LDA gives α-AgGaO2 in R-3m (+4.5% shear strain between [11-20] and [0001]) a theoretical min. direct gap of 1.812 eV. Experiment gives unstrained AgGaO2 (β, Pna21) a band gap of 2.1 eV. HSE06 + SOC gives the junction between Sn0.125Ge0.875 and AlSb0.25As0.75, pseudomorphic on Ge(110) a valence band lineup (first layer measured from the second layer) of 1.006 eV, a theoretical energy gap of the first layer of 0.266 eV and a theoretical energy gap of the second layer of 1.260 eV. PET-OMat-S (machine-learned potential) predicts that Mn2AlB2 MAB phase (uniaxially strained by +1% along [100]) has an atomic volume of 9 Å³/atom. Measurements on unstrained Mn2AlB2 (Cmmm) find a volume of 9.35 Å³/atom (diffraction). HSE06 gives Ca6NiPd2In3 in Cmmm, #65 a formation energy of -0.5 eV atom⁻¹. r2SCAN gives Li3YNp2Se6 in C2/m, #12 an Y 4d orbital occupancy per atom of 1.8, a Np 6d orbital occupancy per atom of 2.0, a Np 5f orbital occupancy per atom of 4.2, a band center ε_5f − E_VBM of occupied Np states of -0.81 eV, a Se 4p orbital occupancy per atom of 4.8 and a band center ε_4p − E_VBM of occupied Se states of -3.07 eV. r2SCAN predicts that the (100) surface of Cd3SiO5 in P4/nmm (ending in half a plane of Cd over O) has a surface energy of 1.1 J/m^2. r2SCAN+rVV10 predicts that Fm-3m Fe3Si(110) on I4/mmm Tb2O2Te(103) (remark: this method failed a lab check: work of separation) has a work of interfacial separation of 1.52 J/m^2. r2SCAN + SOC gives hole transport in HgInPSe in R3m, #160 (remark: The undoped crystal's own electrons and holes change the coefficient by 10 μV/K or more up to 10¹⁸ per cm³ at 300 K, up to 10¹⁹ at 600 K and up to 10¹⁹ at 900 K, and the second set's often at heavier doping and lower temperature too. Those values, of which some even have their sign reversed, hang on the gap, and on giving electrons and holes the same relaxation time. r2SCAN usually makes a gap too narrow. HSE06 gives these bands a gap of 0.55 eV) a Seebeck coefficient S at T = 600 K and doping concentration 1e+18 cm⁻³ of -56 μV K⁻¹, a Seebeck coefficient S at T = 600 K and doping concentration 1e+19 cm⁻³ of 329 μV K⁻¹, a Seebeck coefficient S at T = 600 K and doping concentration 1e+20 cm⁻³ of 206 μV K⁻¹ and a Seebeck coefficient S at T = 600 K and doping concentration 1e+21 cm⁻³ of 83 μV K⁻¹. HSE06 predicts that Ca2Ni2O5 in Pbam has a highest Ni on-site moment magnitude within atom-centered spheres of 0.97 μ_B. r2SCAN gives NaCuC2 in P4/mmm, #123 ((110)-plane biaxial strain: +2%, cell clamped out of plane) (remark: without LO-TO splitting) a maximum zone-center phonon frequency (no LO-TO splitting) of 1943 cm-1. HSE06 gives CrF4 in C2/c, #15 a highest Cr on-site moment magnitude within atom-centered spheres of 1.56 μ_B. vdW-DF2 predicts that CF4 in C2/c, #15 (at 4 GPa) has a theoretical min. direct gap of 9.442 eV. r2SCAN predicts that Mg6NiCu5 in Immm, #71 has an optical absorption per unit volume of a small spherical particle in water between 400 and 700 nm of 14 μm²/μm³ and an optical absorption per unit volume of a small spherical particle in water between 700 and 1350 nm of 3.3 μm²/μm³. r2SCAN predicts that PdCu4Al5 in P4/mmm has an optical absorption per unit volume of a small spherical particle in water between 400 and 700 nm of 11 μm²/μm³ and an optical absorption per unit volume of a small spherical particle in water between 700 and 1350 nm of 3.3 μm²/μm³. r2SCAN predicts that MoFePt2 in I4/mmm, #139 has a theoretical bandgap energy of 0.0 eV. HSE06 predicts that TiTa4 in R-3m (-3.6% biaxial strain in the (0001) plane, other dimensions held) has a DOS near EF (about ±0.2 eV) of 1.121 states/eV per atom, an energy relative to the unstrained structure of 70.18 meV atom⁻¹ and a ⟨σ∥⟩ (tension positive) of -18.51 GPa. r2SCAN+rVV10 gives SrAl2O4 in P21 an atomic volume of 14 Å³/atom. In experiments on SrAl2O4 (P21), the volume is 13.71 Å³/atom (diffraction). r2SCAN gives Ti5RhIr6 in Immm, #71 a mean interband ε″ (800–2500 nm) of 38. r2SCAN gives Y2Rh5P2 in P4/mmm, #123 a (ρλ)_max (worst transport axis) of 21.9 ×10⁻¹⁶ Ω m². r2SCAN+rVV10 predicts that rock-salt ScP in Fm-3m has a bulk modulus of 105 GPa. r2SCAN shifted to the HSE06 gap gives KNaSiF6 in Pnma, #62 an optical absorption edge at 1 μm⁻¹ (direct transitions only) of 10.35 eV, a theoretical absorption onset relative to the band gap of 0.73 eV, an optical absorption edge at 10 μm⁻¹ (direct transitions only) of 10.72 eV, a direct absorption coefficient at 589 nm of 0.00 per μm and a theoretical maximum power conversion efficiency of a 0.5 μm thick solar cell from direct absorption of 0.0 %. LDA predicts that NiAs-type ScTe (uniaxially strained by -1% along [1-100]) has a DOS near EF (about ±0.2 eV) of 0.780 states/eV per atom, an average vF of 3.219 10⁵ m/s, an energy relative to the unstrained structure of 0.589 meV atom⁻¹ and a tension-positive uniaxial stress of -0.707 GPa. PBEsol predicts that Co2Cu in P2/m, #10 has a formation energy of 0.1 eV atom⁻¹. LDA gives ScNiAl in P-62m, #189 (remark: doubtful) a DOS near EF (about ±0.2 eV) of 0.756 states/eV per atom. SevenNet-0 (machine-learned potential) predicts that CuO in Cmce (started as Cmc21) (remark: doubtful: it includes the strain energy of another functional's geometry) has a total-energy difference E − E_Cmce of 0.440 meV atom⁻¹. r2SCAN predicts that Ba2PdAu3Sn4 in P-4m2, #115 has a theoretical bandgap energy of 0.0 eV. r2SCAN+rVV10 gives Na2PmHoSe4 in P2/m an effective mass of electrons of 0.52 m₀. r2SCAN + SOC gives W3FeB4 in Pmm2 a Fe orbital moment for magnetization along the b axis of 0.091 μ_B and a μ_orb of Fe (spins ∥ c) of 0.066 μ_B. r2SCAN gives NiAl2ZrN4 in Pc an atomic volume of 11 Å³/atom. r2SCAN+rVV10 predicts that Y5BTe4 in I4, #79 has an elastic constant C11 of 126 GPa, an elastic constant C12 of 34.6 GPa, an elastic constant C13 of 25.9 GPa, an elastic constant C33 of 144 GPa, an elastic constant C44 of 29.7 GPa and an elastic constant C66 of 33.8 GPa. HSE06 predicts that N on Se's site in Sc4SeS5 in C2/m (remark: further charges may be stable) has an ε(0/1-) − Ev of 0.03 eV and an Ec − ε(0/1-) of 0.96 eV. PBEsol predicts that CsTl2CuTiTe4 in P2_12_12_1, #19 has a shear modulus of 9 GPa and an elastic modulus (E) of 23 GPa.